MS2 gives D019 Fe₃Ge ((0001)-plane biaxial strain: -3.6%, cell clamped out of plane) a density of states within about 0.2 eV of the Fermi level of 0.530 states/eV per atom, a spin polarisation near the Fermi level of -4.77 %, a largest spin moment on one atom of 2.148 μB, an energy relative to the unstrained cell of 51.70 meV/atom and a mean in-plane stress, positive in tension of -22.03 GPa. In experiments on unstrained Fe3Ge (hexagonal kagome, Mn3Sn type, P63/mmc), the ordered moment is 2 μB (for Fe).
HSE12s predicts that Ni₄Pt₄MnFe (P4mm, No. 99) (remark: not the ground state; doubtful: the cell isn't fully relaxed) has a density of states within about 0.2 eV of the Fermi level of 0.247 states/eV per atom, a spin polarisation near the Fermi level of -25.55 % and a largest spin moment on one atom of 4.465 μB.
LDA (VWN) gives Ni₃IrY₂ (R3̄m, No. 166) (in the unit cell of Sc₂IrNi₃) a density of states within about 0.2 eV of the Fermi level of 0.832 states/eV per atom.
HSEsol predicts that ScPd6Bi (P4/mmm) has a density of states within about 0.2 eV of the Fermi level of 0.256 states/eV per atom.
HSE06 gives Al₅Ir (Pmmm, No. 47) ((010)-plane biaxial strain: +2.4%, cell clamped out of plane) a density of states within about 0.2 eV of the Fermi level of 0.318 states/eV per atom, an energy relative to the unstrained cell of 14.21 meV/atom and a mean in-plane stress, positive in tension of 6.224 GPa.
r²SCAN+SOC gives the (110) SnIn₄Te₅ surface (I4/mmm, No. 139) (d_slab = 12.4 Å) a density of states within about 0.2 eV of the Fermi level of 0.428 states/eV per atom.
PBEsol predicts that CdCuHf (P6̄2m, No. 189) (in the unit cell of HfCuZn) has a density of states within about 0.2 eV of the Fermi level of 0.656 states/eV per atom.
r2SCAN gives platinum digermanide (PtGe₂) (Pnnm, No. 58) (+2% (001) biaxial strain) a density of states within about 0.2 eV of the Fermi level of 0.359 states/eV per atom and a mean in-plane stress, positive in tension of 5.080 GPa.
LDA predicts that PdZr₂Si₂ (Immm, No. 71) has a density of states within about 0.2 eV of the Fermi level of 0.644 states/eV per atom.
PBEsol predicts that the (100) BiSnCuTe₃ surface (P2₁/m, No. 11) (d_slab = 9.0 Å) has a density of states within about 0.2 eV of the Fermi level of 0.251 states/eV per atom.
AM05 gives Sc2AgAl (P4/mmm) (on the lattice of Sc2CuAl) a density of states within about 0.2 eV of the Fermi level of 0.688 states/eV per atom and a mean Fermi velocity of 3.008 10⁵ m/s.
r2SCAN predicts that Al₃Mo₂ (I4/mmm, No. 139) (external pressure of 3 GPa) has a density of states within about 0.2 eV of the Fermi level of 0.475 states/eV per atom.
LDA gives the (010) Zn₂Cu₄Y₃ surface (C2/m, No. 12) (d_slab = 8.5 Å) a density of states within about 0.2 eV of the Fermi level of 0.702 states/eV per atom.
PBEsol predicts that NbTi₄C₄ (I4/m, No. 87) has a density of states within about 0.2 eV of the Fermi level of 0.418 states/eV per atom, a shear modulus (Hill average) of 161.5 GPa, a Young's modulus (Hill average) of 391.8 GPa, an elastic constant C11 of 475.5 GPa, an elastic constant C12 of 94.07 GPa and an elastic constant C13 of 105.0 GPa.
PBEsol predicts that CuCoRhTa (F4̄3m, No. 216) has a density of states within about 0.2 eV of the Fermi level of 0.300 states/eV per atom, a mean Fermi velocity of 4.136 10⁵ m/s, a shear modulus (Hill average) of 52.35 GPa, a Young's modulus (Hill average) of 146.7 GPa, an elastic constant C11 of 260.6 GPa and an elastic constant C12 of 238.7 GPa.
r²SCAN+SOC gives AuRh₂Zr₂ (P4/mbm, No. 127) a density of states within about 0.2 eV of the Fermi level of 0.659 states/eV per atom.
BLYP predicts that LaCu2Ag3 (P6/mmm) has a density of states within about 0.2 eV of the Fermi level of 0.716 states/eV per atom.
LDA predicts that IrRuMnNb (F4̄3m, No. 216) (+0.5% (111) biaxial strain) has a density of states within about 0.2 eV of the Fermi level of 0.447 states/eV per atom, a mean Fermi velocity of 3.932 10⁵ m/s, a spin polarisation near the Fermi level of 29.32 % and a largest spin moment on one atom of 3.561 μB.
LDA (VWN) predicts that ZrSi2-type hafnium disilicide ((010)-plane biaxial strain: +1.5%, cell clamped out of plane) has a density of states within about 0.2 eV of the Fermi level of 0.274 states/eV per atom.
HSE06 predicts that MnCo2Ga3 (P4/mmm) (-1.2% biaxial strain in the (110) plane) has a density of states within about 0.2 eV of the Fermi level of 0.259 states/eV per atom, a spin polarisation near the Fermi level of -19.28 %, a largest spin moment on one atom of 4.218 μB, an energy relative to the unstrained cell of 14.70 meV/atom and a mean in-plane stress, positive in tension of -5.188 GPa.
LDA gives rock-salt cadmium telluride (uniaxial strain ε = -0.8% along [001]) a density of states within about 0.2 eV of the Fermi level of 0.504 states/eV per atom and a mean Fermi velocity of 5.735 10⁵ m/s.
r²SCAN+D3(BJ) predicts that VTi₂SSe₅ (P3m1, No. 156) (in the unit cell of Hf₂VSSe₅) has a density of states within about 0.2 eV of the Fermi level of 0.287 states/eV per atom, a spin polarisation near the Fermi level of 60.96 % and a largest spin moment on one atom of 1.483 μB.
r2SCAN gives Nb3B2 (P4/mbm) (+2.4% biaxial strain in the (001) plane) a density of states within about 0.2 eV of the Fermi level of 0.262 states/eV per atom, an energy relative to the unstrained cell of 23.59 meV/atom and a mean in-plane stress, positive in tension of 12.19 GPa.
TASK gives SnCdSeTe (R3̄m, No. 166) a density of states within about 0.2 eV of the Fermi level of 0.027 states/eV per atom.
HSE06 predicts that ZrTa₃N₄ (P6̄m2, No. 187) has a density of states within about 0.2 eV of the Fermi level of 0.207 states/eV per atom.
LDA gives Heusler GaRu₂V a density of states within about 0.2 eV of the Fermi level of 0.233 states/eV per atom and a mean Fermi velocity of 3.934 10⁵ m/s.
r2SCAN gives SnAu₂Sb (R3m, No. 160) a density of states within about 0.2 eV of the Fermi level of 0.435 states/eV per atom, a mean Fermi velocity of 9.993 10⁵ m/s, a Drude plasma energy (mean over directions) of 7.268 eV, a Drude plasma energy (in the basal plane) of 6.953 eV, a Drude plasma energy (along c) of 7.860 eV and a resistivity times mean free path, ρλ (mean over directions) of 9.978 10⁻¹⁶ Ω m².
r2SCAN gives SnPdTi₆ (Pm3̄, No. 200) (remark: doubtful: the average over energy may be far from the value at the Fermi level itself, and can even change the other way) a density of states within about 0.2 eV of the Fermi level of 1.043 states/eV per atom.
LAK predicts that PtNiCo₂W₂Ti₂ (Cmmm, No. 65) (+1% (001) biaxial strain) has a density of states within about 0.2 eV of the Fermi level of 0.848 states/eV per atom.
PBEsol predicts that ordered Hf₀.₂₅Zr₀.₂₅Ti₀.₅N (R3m, No. 160) (external pressure of 3 GPa) has a density of states within about 0.2 eV of the Fermi level of 0.333 states/eV per atom.
BLYP gives SnNiAg₂ (P4/mmm, No. 123) (in the unit cell of Cu₂NiSn) a density of states within about 0.2 eV of the Fermi level of 0.435 states/eV per atom, a mean Fermi velocity of 7.363 10⁵ m/s and a largest spin moment on one atom of 0.000 μB.
HSE06 gives Pt2NiRu3 (R3m) a density of states within about 0.2 eV of the Fermi level of 0.788 states/eV per atom.